Calculated properties

crystal & symmetry & case & theory & remark & result & experiment \\
\hline
Zr2ZnAs & P21/m & - & r²SCAN & - & ħω_p (intraband, unscreened) 3.55 eV; unscreened plasma energy (minimum over polarisation directions) 2.41 eV; lowest plasmon energy 17.37 eV; total solar absorptance of an opaque surface 50 %; T_vis of a 10 nm film 29 %; spectral width of the indefinite-permittivity range 0.00 eV & - \\
monoclinic Y3Ru2Ge4 & C2/m & - & r²SCAN & - & average Bader volume of Y 15.7 Å3; average Bader volume of Ru 21.0 Å3; average Bader volume of Ge 22.2 Å3 & - \\
Tl3AsSe3 & R3m & - & HSE & - & calculated band gap 0.84 eV & band gap = 1.3 eV \\
TlCoNpS3 & Cmcm & - & r²SCAN & - & average volume per atom 24.0 Å^3/atom & - \\
orthorhombic LaNi4Cu & Cmmm & - & r²SCAN & - & La atomic magnetic moment μ(La) -0.03 Bohr magnetons & - \\
isoferroplatinum (FePt3) & - & under uniaxial strain of +1.5% in the [110] direction & GGA-PBEsol & not the ground state & lowest optical-branch frequency at the BZ center (negative for an imaginary mode) 101.3 1/cm & - \\
orthorhombic Al2SnO4 & Ama2 & evaluated at temperature T = 600 K & r²SCAN & - & cubic anharmonic force as a percentage of the harmonic force at classical thermal displacements 22; % of heat-carrying phonon scattering from 4ph processes 23; Wigner coherence term as a percentage of total κL 19 & - \\
Er2O2Se & P-3m1 & - & r²SCAN & - & optical permittivity ε_opt 5.09; ε_ionic 8.03; refr. index 2.26; double refraction 0.003; sub-bandgap reflectance 0.149; clamped-ion polarisability 11.4 Å³ per formula unit & - \\
BaTiN2 & I-42d & at 10 GPa & GGA-PBEsol & - & average volume per atom 15.2 Å^3/atom & - \\
orthorhombic BaHoAgSe3 & Cmcm & - & full matrix elements in PBEsol, on HSE06's bands & - & hole mobility μh (full matrix elements) 35 cm2/V·s & - \\
tetragonal Ti2FeIr9 & P4/mmm & - & r²SCAN & - & occupation n_3d per Ti atom 2.8; EF-referenced center of mass of the occupied Ti 3d partial DOS -2.71 eV; occupation n_3d per Fe atom 6.5; EF-referenced center of mass of the occupied Fe 3d partial DOS -3.61 eV; occupation n_5d per Ir atom 7.9; EF-referenced center of mass of the occupied Ir 5d partial DOS -3.41 eV & - \\
monoclinic BaLa4S5 & C2/m & - & r2SCAN+rVV10 & - & Im ε_inter at ħω = 0.5 eV 43; Im ε_inter at ħω = 0.75 eV 8.8; Im ε_inter at ħω = 1 eV 3.9; Im ε_inter at ħω = 1.25 eV 2.3; Im ε_inter at ħω = 1.5 eV 1.6; Im ε_inter at ħω = 2 eV 1.5 & - \\
UO2 & Fm-3m & - & PBE0 & - & calculated band gap 3.25 eV & band gap = 2.1 eV (fluorite (cubic), single crystal, spectroscopic ellipsometry) \\
rhombohedral Mg8Ag6Al & R-3 & - & r²SCAN & - & Im ε_inter at ħω = 0.5 eV 91; Im ε_inter at ħω = 0.75 eV 30; Im ε_inter at ħω = 1 eV 20; Im ε_inter at ħω = 1.25 eV 21; Im ε_inter at ħω = 1.5 eV 18; Im ε_inter at ħω = 2 eV 11 & - \\
tetragonal LaSbO4 & I41/a & - & MACE-MPA-0 (machine-learned potential) & without LO-TO splitting & ω_max(Γ) 696 1/cm & - \\
Sr4ZnIn2 & R-3m & - & r²SCAN & - & magnetisation μ0M 0.062 T; spin polarization P at the Fermi energy -22 % & - \\
monoclinic HfTe4 & P21/m & - & HSE06 with spin-orbit coupling & - & HSE06+SOC band gap 0.33 eV; signed inversion gap at the HSE06 level (positive if normal, negative if inverted) 0.41 eV; topologically nontrivial band gap calculated with HSE06 0.00 eV & - \\
monoclinic C13H20N2O5 & C2/c & - & r2SCAN+rVV10 & - & mean net atomic charge of C from Bader analysis 0.51 e; mean net atomic charge of H from Bader analysis 0.10 e; mean net atomic charge of O from Bader analysis -1.22 e; mean net atomic charge of N from Bader analysis -1.31 e & - \\
tetragonal CeCoSiH & P4/nmm & - & r²SCAN & - & dNN(Co–Si) 2.26 Å; dNN(Ce–H) 2.38 Å & - \\
P63/mmc Ti (0001)/Fd-3m Si (111) junction & - & - & r2SCAN+rVV10 & this method failed a lab check: work of separation & interfacial work of separation 3.87 J m-2 & - \\
rhombohedral LaSc5 & R32 & - & r²SCAN & - & magnetisation μ0M 0.092 T; spin polarization P at the Fermi energy -12 % & - \\
monoclinic Sc2S3 & C2/m & - & r²SCAN & - & mass-specific isochoric heat capacity at 298 K 0.600 kJ/(kg K) & - \\
tetragonal Nb4MoSi3 & I4/mcm & - & r²SCAN & - & occupation n_4d per Nb atom 4.4; EF-referenced center of mass of the occupied Nb 4d partial DOS -2.52 eV; occupation n_4d per Mo atom 5.3; EF-referenced center of mass of the occupied Mo 4d partial DOS -2.87 eV; occupation n_3p per Si atom 2.8; EF-referenced center of mass of the occupied Si 3p partial DOS -3.77 eV & - \\
Hf3Ni2Ir & Cmmm & - & r²SCAN & - & average volume per atom 16.4 Å^3/atom & - \\
monoclinic Sc3ZnIn3 & C2/m & - & r²SCAN & - & formation enthalpy -0.41 eV per atom & - \\
K2SnBr6 & P4/mnc & - & r2SCAN+rVV10 shifted to the HSE06 gap & - & ordinary-ray index of refraction at a wavelength of 589 nm 1.99; refractive index along the c axis at 589 nm 1.95 & - \\
hexagonal La2O3 & - & (0001) surface plane, top layer O, then La & r²SCAN & - & outward displacement of the outermost O atoms relative to the slab centre -0.05 Å & - \\
monoclinic Y3MnTe & P21/m & - & r²SCAN & With all its spins parallel, the crystal lies 150 meV per spin above this order in r2SCAN+rVV10, which is far less than in the model. So its spins don't follow the model, and none of these values can be relied on & velocity of the slowest spin waves 41 km s⁻¹ & - \\
La2CuAsS5 & Cmc21 & - & r²SCAN & - & energy above the ground-state hull 109 meV per atom; cohesive energy per atom 4.69 eV per atom; density 4.79 g cm⁻³ & - \\
monoclinic RbSO2F & P21/m & - & r2SCAN+rVV10 & - & DFT (r2SCAN+rVV10) work of adhesion to the silver (001) surface 0.35 J m-2; γ_int with Ag(001) (r²SCAN+rVV10) 1.10 J m-2; wetting ratio with the silver (001) surface calculated using r2SCAN with the rVV10 van der Waals correction 0.14 & - \\
alpha-SrAl2O4 & - & O vacancy defect, 2a position with (x, y, z) = (0.34, 0.5, 0.33) & r2SCAN with HSE06 band edges & further charges may be stable & emission bandwidth at 300 K for electron capture by a center of charge +1 0.75 eV & - \\
trigonal ScGa4N5 & P3m1 & - & r²SCAN & - & formation enthalpy -0.93 eV per atom & - \\